Calculated properties

compound	space group	case	theory	remark	computed band gap [eV]	measured
BaIn2Ge	Cmcm, orthorhombic	-	HSE06	-	0.00	-
PbBiO2Cl	Cmcm	-	HSE06	-	3.08	optical gap = 2.45 eV (at an unstated temperature, by diffuse reflectance, on a powder)
Ni3Ta7O20	Cmmm, orthorhombic	-	r2SCAN	-	0.13	-
Cu2BiMnSe4	I-42m, tetragonal	in the Cu2InMnSe4 lattice	LDA	-	0.00	-
Sr2Ca2Bi2Se	I4/mmm, tetragonal	under an applied pressure of 4 GPa	ωB97X	-	4.73	-
NaCaNi2Ti8N12	C2/m, monoclinic	-	r2SCAN	-	0.00	-
TbCuSb2	P4/nmm, tetragonal	-	r2SCAN	4f levels left out	0.00	-
Zn2Se3O8	C2/c	-	r2SCAN	-	4.26	-
RbPdU2S4	Cmcm, orthorhombic	-	HSE06	-	0.00	-
YWO4Cl	C2/m, monoclinic	-	HSE06	-	4.53	-
Ag2Cr2RhS6	C2/m, monoclinic	-	HSE06	-	0.00	-
stannite Ag2CdGeSe4	I-42m, tetragonal	-	r2SCAN+rVV10	-	0.28	-
pyroxene-type BiGaO3	-	-	G0W0 with spin-orbit coupling	-	3.32	-
Cs6Fe2O5	Cm	-	HSE06	-	2.84	-
BiTeI	P3m1	-	DSH	-	1.76	band gap = 0.38 eV (trigonal layered ambient-pressure phase)
Al6N5P	P31m, trigonal	+2.4% (0001) biaxial strain	DD-PBE0	-	4.24	-
Sr2CaTi3O9	Pm, monoclinic	-	HSE06	-	3.71	-
KZrVO5	C2/c, monoclinic	-	HSE06	-	4.00	-
SrZnSn2	P21/m, monoclinic	(010) slab, 4.5 Å thick layer	WC	-	0.00	-
MoTe2	P63mc, hexagonal	-	HSE06	-	1.29	MoTe2 (2H, P63/mmc): band gap = 0.86 eV (300 K, near-infrared transmission in diamond anvil cell)
K3MnIn3Br8	R-3m	-	HSE06	-	3.45	-
Ge5H10N2Te2	C2/c	at 6 GPa	HSE06	-	2.61	-
Fe9Ti7O24	P1, triclinic	-	HSE06	-	1.56	-
CsTlSnS3	P-1, triclinic	-	HSE06	-	2.70	-
K3AlP2	Ibam	+0.8% biaxial strain in the (001) plane	AM05	-	0.91	-
Mg4SSe2Te	P-4m2, tetragonal	uniaxial [110] strain of -1.6%	LDA	-	1.72	-
GdErCl6	C2, monoclinic	-	HSE06	4f levels left out	5.78	-
AgAsOSe	P21, monoclinic	-	HSE06	-	2.11	-
Ta4Pt	I4/m	(100) surface, 7.1 Å film	r2SCAN	-	0.00	-
ScNiP	Pnma, orthorhombic	(001) slab, 10.5 Å thick layer	WC	-	0.00	-
Mg3ZnSn2O8	R-3m	-	TASK	-	2.74	-
chalcopyrite ZnGeAs2	I-42d	-	GW (G0W0 from r2SCAN)	-	1.02	band gap = 1.15 eV (chalcopyrite, 300 K)